Calculated properties

We ran PBEsol on the Ti-V-Sn compound Ti2VSn [No. 123] (at the lattice parameters of Ti2TaSn) and found that its density of states within about 0.2 eV of the Fermi level is 0.903 states/eV per atom, its mean Fermi velocity is 2.725 10⁵ m/s, its Drude plasma energy (mean over directions) is 3.450 eV, its Drude plasma energy (in the basal plane) is 3.334 eV, its Drude plasma energy (along c) is 3.670 eV and its resistivity times mean free path, ρλ (mean over directions) is 13.11 10⁻¹⁶ Ω m². When NaOsO3 [Pnma] is calculated with PET-OMat, Reuss's bound at 300 K, on a structure that the potential relaxed and DFT didn't, the bulk modulus is 144 GPa. Measurements on it find a bulk modulus of 152 GPa (orthorhombic perovskite, synchrotron XRD compression to 41 GPa). When GeNi4P3Sr2 [No. 115] is calculated with r²SCAN, the field gradient Vzz (Sr) is -1.82 ×10²¹ V/m², the field gradient's asymmetry (Sr) is 0.91, the quadrupole coupling size (Sr) is 13.5 MHz, the highest NQR line (Sr) is 2.08 MHz, the field gradient Vzz (Ge) is -15.1 ×10²¹ V/m² and the field gradient's asymmetry (Ge) is 0.00. We ran SevenNet-0 (machine-learned potential) on AlC2KO6 [No. 148] (remark: without LO-TO splitting) and found that its top optical phonon is 1397 cm⁻¹. When As2Au3CsKRb [No. 160] (1/1 superlattice) is calculated with PET-OMAD-S+D3(BJ) (machine-learned potential), the volume is 26.5 Å³ per atom. When the scandium manganese lead silicide Sc4Mn4PbSi3 [No. 107] (AFM, alternating (110) planes) is calculated with rMS-RPBEl, the calculated band gap is 0.00 eV. When Cu2MgSSnTe3 [No. 8] is calculated with r²SCAN, the mean distance from the Mg site to its 4 nearest neighbours is 2.716 Å. When orthorhombic SiAs2 [Pbam] is calculated with r²SCAN+D4, the barrier to sliding is 0.72 meV/Å² and the barrier to sliding, at the harder gap if there are two is 0.72 meV/Å². When the barium cobalt niobium oxide BaCoNb2O8 [No. 2] (600 K) is calculated with r²SCAN+U, the frequency below which heat is carried (50%) is 65 cm-1 and the frequency below which heat is carried (90%) is 622 cm-1. When Ge-Se-Te glass (27 at.% Se and 27 at.% Te, balance Ge) is calculated with r²SCAN with HSE06's shift (remark: a learned potential made the glass), the refractive index at 1550 nm is 4.155. We ran r²SCAN+SOC on Bi2O2S3Sr2 [No. 12] and found that its undoped carriers of each sign (900 K) is 3.3e+16 per cm³. When MgYCuAsP [P3m1] (2 + 2 superlattice) is calculated with PBEsol, the Poisson's ratio (Hill average) is 0.264, the longitudinal speed of sound in a polycrystal is 5.385 km/s, the transverse speed of sound in a polycrystal is 3.052 km/s and the elastic Debye temperature is 377.2 K. We ran r²SCAN+rVV10 on LaAlHfON glass (20.2 at.% La, 12 at.% Al, 10.7 at.% Hf, 32 at.% O and 25.1 at.% N) (remark: a learned potential made the glass) and found that its mean Born charge (Al) is 2.59 e, its mean Born charge (Hf) is 4.28 e, its mean Born charge (La) is 4.09 e, its mean Born charge (N) is -3.04 e and its mean Born charge (O) is -2.58 e. We ran r²SCAN on CdHgSSe [Pmm2] and found that its density is 6.424 g/cm³, its mean distance to the nearest neighbour is 2.585 Å, its lattice constant a is 4.268 Å, its lattice constant b is 4.272 Å, its lattice constant c is 6.011 Å and its mean distance from the Hg site to its 4 nearest neighbours is 2.623 Å. We ran r²SCAN on the Th-Pd compound Th3Pd4 [No. 148] and found that its reflectance (450 nm) is 44 %, its reflectance (550 nm) is 49 %, its reflectance (633 nm) is 53 % and its reflectance (650 nm) is 54 %. When CaGeO6Pt [No. 163] is calculated with r²SCAN, the energy above hull is 99 meV/atom, the cohesive energy is 4.72 eV/atom, the density is 6.00 g/cm³ and the formation energy with spin-orbit coupling is -1.543 eV/atom.